formula & space group & system & method & result & observed \\
\hline
YCrCoSi2(103) & P4/nmm & - & DFT-r2SCAN & work function 4.0 eV & - \\
LiZnPO4 & Pna21 & - & DFT-r2SCAN & electron Frohlich coupling 2.19; electron polaron binding 158 meV; electron polaron mass 0.82 m_e; hole Frohlich coupling 5.85; mean longitudinal polar phonon 70 meV & - \\
Zn4TeSe3 & R3m & - & r2SCAN+rVV10 & compliances at 0 K (S11 + S12) 7.94 1/TPa; compliances at 0 K (S13) -2.51 1/TPa; compliances at 0 K (S33) 10.3 1/TPa & - \\
Cs2MnGaS4 & Fddd & - & r2SCAN+rVV10 & energy above hull 68 meV/atom; cohesive energy 3.73 eV/atom; density 3.54 g/cm³ & - \\
AgCuIn2Sn2S8 & Imm2 & - & DFT-r2SCAN & refractive indices for light polarised (along a) 2.853; refractive indices for light polarised (along b) 2.870; refractive indices for light polarised (along c) 2.881 & - \\
MnCoGa2 & P4/mmm & - & DFT-r2SCAN & bulk modulus 129 GPa & - \\
RhPdZnGa & P4mm & - & r2SCAN+D3(BJ)-ATM & density of states within about 0.2 eV of the Fermi level 0.306 states/eV per atom; mean Fermi velocity 6.211 10⁵ m/s; Drude plasma energy (mean over directions) 5.508 eV; Drude plasma energy (in the basal plane) 5.847 eV; resistivity times mean free path, ρλ (mean over directions) 13.39 10⁻¹⁶ Ω m²; resistivity times mean free path, ρλ (in the basal plane) 11.46 10⁻¹⁶ Ω m² & - \\
Y4SnBiN & Cmcm & - & r2SCAN+rVV10 & electrons per atom (filled shells, Y 4d) 1.9; band centre from the Fermi level (filled shells, Y 4d) -2.59 eV; electrons per atom (filled shells, Sn 5s) 1.3; band centre from the Fermi level (filled shells, Sn 5s) -7.76 eV; electrons per atom (filled shells, Sn 5p) 3.3; band centre from the Fermi level (filled shells, Sn 5p) -2.25 eV & - \\
AgInGa2Br8 & P-3 & - & r2SCAN + spin-orbit coupling & valence spin splitting 0.00 meV; valence spin splitting coefficient α 0.00 eV Å; conduction spin splitting 0.00 meV; conduction spin splitting coefficient α 0.00 eV Å & - \\
Zn2PBr & I-42d & - & PET-OMat-S (machine-learned potential) & lowest optical phonon at the zone centre (negative if imaginary) 31.62 cm⁻¹ & - \\
InAsF6 & R-3 & free carriers (electrons) & HSE06 + spin-orbit coupling & highest power factor over relaxation time (300 K) 11 ×10¹⁰ W/(m K² s); highest power factor over relaxation time (600 K) 30 ×10¹⁰ W/(m K² s); highest power factor over relaxation time (900 K) 49 ×10¹⁰ W/(m K² s) & - \\
Ba(PF6)2 & P-4m2 & - & r2SCAN+rVV10 & energy above hull 17 meV/atom; cohesive energy 4.49 eV/atom; density 3.21 g/cm³ & - \\
AlSnTe3 & P-31m & +1% biaxial strain in the (0001) plane & DFT-HSE06 & computed band gap 0.9 eV & - \\
Cs4BiAsO5 & Cm & - & DFT-PBEsol & median energy of the optical transitions 7.387 eV & - \\
Pu2Ti2O5Se2 & I4/mmm & - & DFT-r2SCAN & permittivity at 633 nm (ε1) 6.2; permittivity at 633 nm (ε2) 2.6 & - \\
NaCu2SnF8 & Cmmm & - & r2SCAN+U & states at the Fermi level 0.32 per eV per atom & - \\
Cs2RbPuF6 & Fm-3m & - & DFT-HSE06 & computed band gap 3.2 eV & - \\
Ca3B2S6 & C2/c & - & DFT-r2SCAN & bulk over shear modulus 2.03; longitudinal sound speed 5.52 km/s; transverse sound speed 3.01 km/s; mean sound speed 3.36 km/s; Debye temperature 364 K; minimum lattice thermal conductivity 0.85 W/(m K) & - \\
SnSe & Fmm2 & at 4 GPa & DFT-HSE06 & computed band gap 0.0 eV & SnSe (orthorhombic GeS type, Pnma) at ambient pressure: band gap 0.9 eV \\
GdY7O12 & I212121 & - & DFT-r2SCAN & bulk modulus 148 GPa & - \\
CuGaSe2(110) (I-42d) covered by MgAl2C2(10-11) (P-3m1) & - & - & r2SCAN+rVV10 & work of separation 0.657 J/m²; shortest distance across 2.43 Å; interface dipole -1.33 eV & - \\
Sr3Fe2TiO9 & P-3m1 & - & r2SCAN+U & interband ε2 (3 eV) 6.3; interband ε2 (5 eV) 3.6 & - \\
Ti2VAl & Cmcm & double counting: fixed, bands: pbesol, kelvin: 600 & PBEsol+DMFT at 600 K with a fixed double counting, paramagnetic & paramagnet's gap by DMFT 0.0 eV; mass enhancement by DMFT 1.62; electronic heat capacity coefficient γ by DMFT, per formula unit 17.7 mJ/(mol K²); paramagnet's largest lasting local moment along one axis by DMFT 1.03 μB; largest instantaneous local moment along one axis by DMFT 2.12 μB & - \\
La3Au2Zn & Cmmm & - & DFT-r2SCAN & colour CIELAB (L*) 84; colour CIELAB (a*) -7; colour CIELAB (b*) 8; colour CIELAB (C*) 11 & - \\